formula & symmetry & functional & result & expt. \\
\hline
Mg$_{2}$TiTa$_{2}$N$_{6}$ & C2/m & DFT-r2SCAN & modulus of elasticity in shear 107 GPa; Young modulus 268 GPa; Poisson's ratio 0.26; calculated density 7.31 g/cc; hydrostatic bulk modulus 177 GPa; A$_{U}$ 3.0 & - \\
PdBe$_{2}$ & Fddd & DFT-r2SCAN & modulus of elasticity in shear 77 GPa; Young modulus 200 GPa & - \\
CdBe$_{3}$S$_{4}$ & P2$_{1}$ & r²SCAN+rVV10 & modulus of elasticity in shear 48 GPa; Young modulus 121 GPa & - \\
HfZr$_{2}$Ni$_{4}$Bi$_{2}$Sb$_{2}$ & I$\bar{4}$2m & DFT-r2SCAN & modulus of elasticity in shear 63.7 GPa; Young modulus 160 GPa; Poisson's ratio 0.26; calculated density 9.18 g/cc; hydrostatic bulk modulus 111 GPa; A$_{U}$ 0.05 & - \\
MnN (manganese mononitride) & P$\bar{1}$ & DFT-r2SCAN & modulus of elasticity in shear 70.6 GPa; Young modulus 173 GPa; Poisson's ratio 0.22; calculated density 5.06 g/cc; hydrostatic bulk modulus 80.6 GPa; A$_{U}$ 6.7 & MnN (I4/mmm): bulk modulus = 173 GPa (powder, X-ray diffraction in a diamond anvil cell) \\
CuBe$_{2}$BS$_{4}$ & I$\bar{4}$2m & DFT-r2SCAN & modulus of elasticity in shear 70 GPa; Young modulus 173 GPa & - \\
ScPd$_{2}$Zn & P4/mmm & DFT-r2SCAN & modulus of elasticity in shear 46.2 GPa; Young modulus 124 GPa; Poisson's ratio 0.35; calculated density 8.47 g/cc; hydrostatic bulk modulus 135 GPa; A$_{U}$ 2.0 & - \\
YInTe$_{3}$ & C2/m & r²SCAN+rVV10 & modulus of elasticity in shear 14 GPa; Young modulus 38 GPa & - \\